Simulation summary

Nb6AlTe (space group Pm-3) | r²SCAN | ω_max 294 1/cm | mean phonon frequency 169 1/cm | ΘD from the first moment of the phonon DOS 325 K | largest gap in the vibrational density of states (VDOS) 57 1/cm | zero-point energy correction 31.5 meV atom⁻¹ | cv at 298 K 0.264 J/g·K
Cs2CrO4 (space group Pnma) | r²SCAN+D4 | volume per atom 21 Å^3/atom [experimental value: volume 20.71 Å³/atom (diffraction)]
chalcopyrite NaPN2 | AFQMC | cohesive energy 4.346 eV per atom
IrPtP4(001) surface (space group Pbca) | r²SCAN | γ_surf 1.7 J/m²
half-Heusler HfPtSn, temperature: 300, grain: 20 | r²SCAN+rVV10 | lattice thermal conductivity along the most conductive direction at 300 K (BTE, r2SCAN) 18.42 W m⁻¹ K⁻¹ | average LTC at 300 K excluding isotope scattering, from r2SCAN Boltzmann transport calculations 19.06 W m⁻¹ K⁻¹ | τ_4ph⁻¹/τ_tot⁻¹ for heat-carrying modes (r2SCAN-BTE, T = 300 K) 6.0 % | phonon MFP at 50% of cumulative κL at 300 K from the Boltzmann transport equation with r2SCAN 52.9 nm | κL along a at 300 K (BTE, r2SCAN) 18.42 W m⁻¹ K⁻¹ | b-axis lattice thermal conductivity at 300 K from the Boltzmann transport equation with r2SCAN 18.42 W m⁻¹ K⁻¹ [experimental value: thermal conductivity 14.9 W/(m K) (half-Heusler, 298 K)]
InGa2Al3P6 (space group P3m1), neutral point defect V_Ga (site 2 of 2), pure-element reservoirs, 48-atom supercell | GGA-PBEsol | defect formation energy 4.2 eV
NbS3-I, +1.6% isotropic strain within the (001) plane | HSE06+D3 | volume per atom 19 Å^3/atom
NiTiO3 (space group P1) | r²SCAN+U | energy above the hull (EAH) 15 meV atom⁻¹ | mass per unit volume 5.06 g/cm3 [experimental value: NiTiO3 (hexagonal, R-3): density 5 g/cm³ (298 K)]
Li2RaSiSe4 (space group I-42m) | PET-MAD-S 1.6 (machine-learned potential) | E_form -1.3 eV per atom
Sr3BiAlO6 (space group P21/c) | r²SCAN | average electron effective mass 1.10 m_0
SrCaSn (space group Pnma), holes | HSE06 + spin-orbit coupling | Seebeck coefficient at 300 K and a carrier concentration of 1e+18 cm⁻³ 449 μV/K | Seebeck coefficient at 300 K and a carrier concentration of 1e+19 cm⁻³ 256 μV/K | Seebeck coefficient at 300 K and a carrier concentration of 1e+20 cm⁻³ 101 μV/K | Seebeck coefficient at 300 K and a carrier concentration of 1e+21 cm⁻³ 21 μV/K
Mn2ScInO6 (space group R3), temp. 300 K | r²SCAN+U | κph 8.3 W m⁻¹ K⁻¹ | lattice thermal conductivity κl in the absence of isotopic disorder 8.3 W m⁻¹ K⁻¹ | phonon thermal conductivity for a grain size of 100 nm 4.9 W m⁻¹ K⁻¹ | lattice contribution to the thermal diffusivity 2.9 mm²/s | volumetric heat capacity at constant volume 2.89 MJ/(m³ K) | heat-capacity-weighted anharmonic linewidth-to-frequency ratio in percent 1.6
FrBrCl3 (space group P1) | HSE06 | computed bandgap energy 3.6 eV
K3Ti4(CN2)8 (space group P-3m1), double counting: fixed, bands: r2scan, kelvin: 600 | r²SCAN+DMFT at 600 K with a fixed double counting | smaller of the magnetic-ion shares of the valence and conduction band edge states in DMFT, taken as 0 when no gap exists or a wide band sets it 0.00 %
Fe4Rh5Zn (space group P4/mmm) | GGA-PBEsol | wavenumber of the lowest-lying optical phonon at the Brillouin zone centre (negative if imaginary) 76.41 1/cm
CsNaAg2Po2 (space group P-3m1) | r²SCAN+rVV10 | EFG Vzz (Cs) -3.99 ×10²¹ V/m² | EFG asymmetry (Cs) 0.00 | modulus of the cesium nuclear quadrupole coupling e²Qq/h 0.331 MHz | highest nuclear quadrupole resonance frequency of cesium 0.071 MHz | EFG Vzz (Na) 0.30 ×10²¹ V/m² | EFG asymmetry (Na) 0.00
Sc5Si2Se2 (space group Cmce) | r²SCAN | net magnetic moment μ 0.2 μB/atom
4H-SiC, point defect Mo_Si, at (0, 0, 0) on Wyckoff site 2a, growth optimized to form this defect | r²SCAN with HSE06 band edges | defect formation energy E^f for a mid-gap Fermi level 3.56 eV
CsUZrTe5 (space group Pmma) | r²SCAN+rVV10 | mean Bader atomic volume of cesium 37.9 Å³ | mean Bader atomic volume of uranium 22.3 Å³ | mean Bader atomic volume of zirconium 14.8 Å³ | mean Bader atomic volume of tellurium 40.9 Å³
Sr3CdIn6O12Te (space group R3m) | GGA-PBEsol | polycrystalline shear modulus in the Voigt-Reuss-Hill approximation 8.32 GPa | isotropic Young's modulus in the Voigt–Reuss–Hill (VRH) scheme 23.53 GPa | ω_max(Γ) of the simulation cell 652.0 1/cm | mixing enthalpy with respect to I-43m Sr4In6O12Te and I-43m Cd4In6O12Te -3.425 meV atom⁻¹ | isotropic Poisson ratio (VRH) 0.414 | longitudinal wave velocity of the polycrystalline aggregate 3.529 km s⁻¹
w-AlN, nearest-neighbor B_Al–S_N pair | HSE06 | M_tot (q = +1) 0 μ_B | M_tot (q = -1) 0 μ_B
LiCo(SO4)(OH) (space group P21/c) | r²SCAN+U shifted to the HSE06 gap | direct absorption onset at α = 1 μm⁻¹ 4.81 eV | computed offset of the absorption onset above the band gap 0.02 eV | direct absorption onset at α = 10 μm⁻¹ 7.29 eV | α_dir(589 nm) 0.00 per μm | photovoltaic efficiency limit of a 0.5 μm film from direct optical transitions 0.0 %
SrCaTe2 (space group R-3m), holes | r²SCAN + spin-orbit coupling | Seebeck coefficient at 600 K and a carrier concentration of 1e+18 cm⁻³ 549 μV/K | Seebeck coefficient at 600 K and a carrier concentration of 1e+19 cm⁻³ 352 μV/K | Seebeck coefficient at 600 K and a carrier concentration of 1e+20 cm⁻³ 169 μV/K | Seebeck coefficient at 600 K and a carrier concentration of 1e+21 cm⁻³ 53 μV/K
Rb3ErY2S6 (space group C2/m) | r²SCAN+rVV10 (remark: 4f levels left out) | energy above the hull (EAH) 0.0 meV atom⁻¹ | mass per unit volume 4.11 g/cm3